DFT results

We ran DFT-r2SCAN on Na3MgPu2S6 (sodium magnesium plutonium sulfide) [C2/m] and found that its site-projected magnetic moment of Pu is 4.38 μ_B.
We ran DFT-r2SCAN on CaCoNi [Imma] and found that its site-projected magnetic moment of Ca is -0.12 μ_B, its site-projected magnetic moment of Ni is 0.42 μ_B and its site-projected magnetic moment of Co is 1.78 μ_B.
We ran DFT-r2SCAN on spinel CuFeCr4S8 and found that its site-projected magnetic moment of Cu is -0.11 μ_B, its site-projected magnetic moment of Fe is -3.47 μ_B and its site-projected magnetic moment of Cr is 2.70 μ_B. Experiment gives it an ordered moment of 3.06 μB (powder, for Fe, neutron diffraction) and an ordered moment of 2.76 μB (powder, for Cr, neutron diffraction).
When Cs2Ag2US4 (cesium silver uranium sulfide) [C2/m] is calculated with r²SCAN+rVV10, the site-projected magnetic moment of U is 1.95 μ_B.
When AgMnBr6 (silver manganese bromide) [C2/m] is calculated with r²SCAN+U+rVV10, the site-projected magnetic moment of Mn is 3.97 μ_B.
When EuAuSb (europium gold antimonide) [P63/mmc] is calculated with r²SCAN+rVV10, the site-projected magnetic moment of Eu is 6.89 μ_B and the site-projected magnetic moment of Sb is -0.04 μ_B.
When CaEu2IrO6 (calcium europium iridium oxide) [P21/c] is calculated with DFT-r2SCAN, the site-projected magnetic moment of Eu is 6.24 μ_B and the site-projected magnetic moment of Ir is -0.76 μ_B.
When BaZn3F9 (barium zinc fluoride) [P6/mmm] is calculated with DFT-r2SCAN, the site-projected magnetic moment of Zn is 0.09 μ_B.
When Ba5InGe2 [I4/mcm] is calculated with DFT-r2SCAN, the site-projected magnetic moment of In is 0.46 μ_B.
When the Zr-Rh-Cu compound Zr6RhCu5 [Cmmm] is calculated with DFT-r2SCAN, the site-projected magnetic moment of Rh is -0.09 μ_B.
When CrVI6 [C2/c] is calculated with r²SCAN+U+rVV10, the site-projected magnetic moment of Cr is 3.19 μ_B and the site-projected magnetic moment of V is 2.03 μ_B.
When BaEuCu2Sb2 [P-3m1] is calculated with r²SCAN+rVV10, the site-projected magnetic moment of Eu is 6.85 μ_B.
We ran r²SCAN+U+rVV10 on KSrMnCl5 [C2/c] and found that its site-projected magnetic moment of Mn is 4.34 μ_B.
When BaMnCr2O8 (barium manganese chromium oxide) [P-3m1] is calculated with r²SCAN+U, the site-projected magnetic moment of Mn is 4.09 μ_B and the site-projected magnetic moment of Cr is 0.15 μ_B.
We ran r²SCAN+rVV10 on Rb3Ac2UTe6 (rubidium actinium uranium telluride) [C2/m] and found that its site-projected magnetic moment of U is 2.85 μ_B.
When the Hf-Ni-Zn-Ga compound HfNi12Zn2Ga [P4/mmm] is calculated with DFT-r2SCAN, the site-projected magnetic moment of Hf is -0.06 μ_B.